{"compound": "Cd1 Te2 Zn1", "space_group": "P3m1", "method": "PET-OMAD-S (machine-learned potential)", "minimum optical phonon frequency ω_min at the Γ point (imaginary modes negative) [cm⁻¹]": 33.34, "mean coefficient of linear thermal expansion at T = 300 K [10⁻⁶/K]": 6.268, "CTE perpendicular to c at 300 K [10⁻⁶/K]": 16.91, "c-axis coefficient of thermal expansion (CTE) at 300 K [10⁻⁶/K]": -15.02, "Grüneisen parameter at 300 K": 0.623, "Cp at 300 K [J/(mol K)]": 97.20}
{"compound": "wurtzite ZnO", "system": "at 4 GPa", "method": "GGA-PBEsol", "minimum optical phonon frequency ω_min at the Γ point (imaginary modes negative) [cm⁻¹]": 82.66, "mean coefficient of linear thermal expansion at T = 300 K [10⁻⁶/K]": 1.745, "Grüneisen parameter at 300 K": 0.301, "Cp at 300 K [J/(mol K)]": 39.60, "entropy at 298.15 K [J/(mol K)]": 44.82, "expt.": "ZnO (P63mc) at ambient pressure: Grüneisen parameter 0.81, standard entropy 10.4 cal/(mol K) (298 K, heat capacity integration); ZnO (hexagonal, P63mc) at ambient pressure: linear thermal expansion coefficient 6.77 10⁻⁶/K (298 to 1273 K); ZnO (wurtzite, P63mc) at ambient pressure: heat capacity 40.2 J/(mol K) (298 K)"}
{"compound": "Li1 Se4 V2", "space_group": "C2/m", "system": "double counting: fixed, kelvin: 600", "method": "PBEsol+DMFT at 600 K with a fixed double counting", "proportion of states on the magnetic ions at the poorer edge of the DMFT band gap, defined as 0 if the gap is absent or set by a broad band [%]": 0.0, "electronic heat capacity coefficient by DMFT [mJ/(mol K²)]": 58.1}
{"compound": "thiospinel NiRh2S4", "method": "PBEsol+DMFT at 600 K with a fixed double counting", "proportion of states on the magnetic ions at the poorer edge of the DMFT band gap, defined as 0 if the gap is absent or set by a broad band [%]": 0.0, "electronic heat capacity coefficient by DMFT [mJ/(mol K²)]": 11.2}
{"compound": "Er1 In2 Pm1 Te4", "space_group": "R-3m", "method": "PBEsol, harmonic", "ratio of upper to lower edge frequency of the lowest phonon band gap (PBEsol, 1 if no gap)": 1, "phonon zero-point energy (ZPE) with the PBEsol functional [meV per atom]": 15.7, "vibrational entropy at 298 K (PBEsol) [J/(mol K)]": 393.6, "harmonic Cv(298 K) from PBEsol [J/(mol K)]": 196.8}
{"compound": "delafossite LaCuO2", "space_group": "R-3m", "method": "GGA-PBEsol", "minimum optical phonon frequency ω_min at the Γ point (imaginary modes negative) [cm⁻¹]": 114.7, "Grüneisen parameter at 300 K": 0.383, "Cp at 300 K [J/(mol K)]": 83.88, "entropy at 298.15 K [J/(mol K)]": 110.08}
{"compound": "Na2 Te1", "space_group": "Fm-3m", "method": "GGA-PBEsol", "minimum optical phonon frequency ω_min at the Γ point (imaginary modes negative) [cm⁻¹]": 137.5, "mean coefficient of linear thermal expansion at T = 300 K [10⁻⁶/K]": 26.99, "Grüneisen parameter at 300 K": 1.297, "Cp at 300 K [J/(mol K)]": 74.88, "entropy at 298.15 K [J/(mol K)]": 124.83, "expt.": "heat capacity 77.3 J/(mol K) (C1 type, 298.15 K)"}
{"compound": "zinc-blende AlP", "method": "PET-OMAD-S (machine-learned potential)", "mean coefficient of linear thermal expansion at T = 300 K [10⁻⁶/K]": 2.831, "Grüneisen parameter at 300 K": 0.419, "Cp at 300 K [J/(mol K)]": 41.48, "entropy at 298.15 K [J/(mol K)]": 43.02, "expt.": "linear thermal expansion coefficient 4.5 10⁻⁶/K (300 K), heat capacity 42.04 J/(mol K) (298.15 K), standard entropy 47 J/(mol K) (zinc blende, 298 K)"}
{"compound": "half-Heusler NbRuSb", "space_group": "F-43m", "method": "GGA-PBEsol", "mean coefficient of linear thermal expansion at T = 300 K [10⁻⁶/K]": 5.875, "Grüneisen parameter at 300 K": 1.624, "Cp at 300 K [J/(mol K)]": 70.41, "entropy at 298.15 K [J/(mol K)]": 91.05}
{"compound": "Heusler Rh2CuSn", "space_group": "Fm-3m", "system": "element: Sn", "method": "r2SCAN, harmonic, at constant volume", "isochoric heat capacity at 298 K from r2SCAN harmonic lattice dynamics [J/(mol K)]": 94.8}
{"compound": "As6 Re3 Sn1", "space_group": "Fmm2", "system": "element: Sn", "method": "a learned potential, harmonic, at constant volume, on a structure that the potential relaxed and DFT didn't", "lattice specific heat Cv at 298 K (harmonic phonons, ML potential) [J/(mol K)]": 231}
{"compound": "Cr4 O6 Sr1", "space_group": "P21/m", "method": "a learned potential, harmonic, on a structure that the potential relaxed and DFT didn't", "ω_upper/ω_lower of the lowest phonon gap (MLIP, 1 if none)": 1.04, "zero-point vibrational energy (ZPVE) from a machine-learning interatomic potential [meV per atom]": 70.1, "vibrational entropy at 298 K by a learned potential [J/(mol K)]": 188}
{"compound": "B1 NaI", "method": "PET-OMAD-S (machine-learned potential)", "mean coefficient of linear thermal expansion at T = 300 K [10⁻⁶/K]": 44.25, "Grüneisen parameter at 300 K": 1.685, "Cp at 300 K [J/(mol K)]": 52.30, "entropy at 298.15 K [J/(mol K)]": 99.10, "expt.": "linear thermal expansion coefficient 45.1 10⁻⁶/K (283 K), Grüneisen parameter 1.59 (298.15 K, thermodynamic), heat capacity 54.4 J/(mol K) (1858 data), standard entropy 98.5 J/(mol K) (298 K)"}
{"compound": "B1 RbCl", "system": "at 2 GPa", "method": "PET-OMAD-S (machine-learned potential)", "mean coefficient of linear thermal expansion at T = 300 K [10⁻⁶/K]": 23.16, "Grüneisen parameter at 300 K": 1.433, "Cp at 300 K [J/(mol K)]": 50.12, "entropy at 298.15 K [J/(mol K)]": 88.78, "expt.": "RbCl (B1, Fm-3m) at ambient pressure: standard entropy 95.9 J/(mol K) (298.15 K); RbCl (Fm-3m) at ambient pressure: linear thermal expansion coefficient 36 10⁻⁶/K (293 K), heat capacity 51 J/(mol K) (283 K); RbCl (NaCl structure, Fm-3m) at ambient pressure: Grüneisen parameter 1.57 (298 K, thermal expansion data)"}
{"compound": "Lu1 Ni2 Pb1", "space_group": "Fm-3m", "method": "PBEsol, quasi-harmonic to first order, at constant pressure, with the electrons' part, if any", "molar heat capacity Cp at 300 K using the PBEsol functional [J/(mol K)]": 103.2}
{"compound": "IrSbS", "space_group": "Pca21", "system": "element: Sb", "method": "PBEsol, harmonic", "ratio of upper to lower edge frequency of the lowest phonon band gap (PBEsol, 1 if no gap)": 1.1, "phonon zero-point energy (ZPE) with the PBEsol functional [meV per atom]": 39.8, "vibrational entropy at 298 K (PBEsol) [J/(mol K)]": 84.3, "Sb-projected mean phonon frequency from PBEsol [cm⁻¹]": 174, "mean force constant of Sb (PBEsol) [N/m]": 243, "Sb RMS thermal displacement per Cartesian direction at 0 K from PBEsol [Å]": 0.0303}